First-principles data

## ordered Ba0.5Sr0.5Se0.75Te0.25 in I4/mmm, pressure: 6 GPa
PET-MAD-S 1.6+D3(BJ) (machine-learned potential) results
volume: 31.1 Å³ per atom

## Cu3AlP2 in P3m1
r2SCAN+rVV10 results
volume: 15.3 Å³ per atom

## Cr2Ir in Fd-3m, ε_biax = +1% in the (001) plane
PBEsol results
volume: 12.1 Å³ per atom

## Rb3HoSb2Te6 in C2/m
r2SCAN+rVV10 results
volume: 36.8 Å³ per atom

## chalcopyrite CuInSe2
r2SCAN results
volume: 24.6 Å³ per atom
measured: volume = 24.30 Å³/atom (293 K, diffraction)

## Sr2In7Sn in P-4m2
r2SCAN results
volume: 29.7 Å³ per atom

## Sr3CaMg3 in Cmmm
r2SCAN results
volume: 39.5 Å³ per atom

## ordered W1.5Mo0.5CuCo5 in P4/mmm, pressure: 7.5 GPa
PBEsol results
volume: 11.1 Å³ per atom

## PbBi2Te2Se2 in R-3m
HSE06+D3 results
volume: 29.8 Å³ per atom

## Mg4RhNi in P4/mmm
LDA results
volume: 16.0 Å³ per atom

## PbMoO4 in I41/a, pressure: 16 GPa
PBEsol results
volume: 12.5 Å³ per atom
measured: PbMoO4 (I41/a) at ambient pressure: volume = 14.90 Å³/atom (diffraction)

## Se in C2221
r2SCAN+rVV10 results
volume: 29.2 Å³ per atom
measured: Se (P21/c): volume = 28.47 Å³/atom (173 K, diffraction)

## hcp Tb
r2SCAN+rVV10 results
volume: 32.3 Å³ per atom
measured: volume = 32.13 Å³/atom (diffraction)

## Cs4BeAs2 in R-3m
mBEEF results
volume: 44.7 Å³ per atom

## BaSrCrTaO6 in F-43m, pressure: 8 GPa
PBEsol results
remark: not the ground state
volume: 11.9 Å³ per atom

## Ti4Ta4SeS3 in I4mm
r2SCAN+D3(BJ)-ATM results
volume: 17.2 Å³ per atom

## ScRhZn3Cd in R3m
HSE06 results
volume: 15.9 Å³ per atom

## Nb5Pt in Cmmm
PET-OMat-S (machine-learned potential) results
volume: 17.8 Å³ per atom

## Sr8MgAu2 in C2/m
r2SCAN results
volume: 41.3 Å³ per atom

## CsLi2As in R-3m
PBEsol+D3(BJ) results
volume: 25.0 Å³ per atom

## V0.25Ge0.75S in Pnma, disordered solid solution
r2SCAN+rVV10 results
remark: The cell didn't keep the structure that is given, since its atoms moved up to 1.7 Å from their sites and it was strained by 5%, so its values are those of a distorted form
volume: 20.1 Å³ per atom

## YFeBN in P4/nmm
r2SCAN results
volume: 11.6 Å³ per atom

## NiMnTi2N4 in P3m1
r2SCAN results
volume: 10.4 Å³ per atom

## RbLuO2 in P63/mmc
MACE-MPA-0 (machine-learned potential) results
volume: 16.5 Å³ per atom
measured: RbLuO2 (R-3m): volume = 15.98 Å³/atom (diffraction)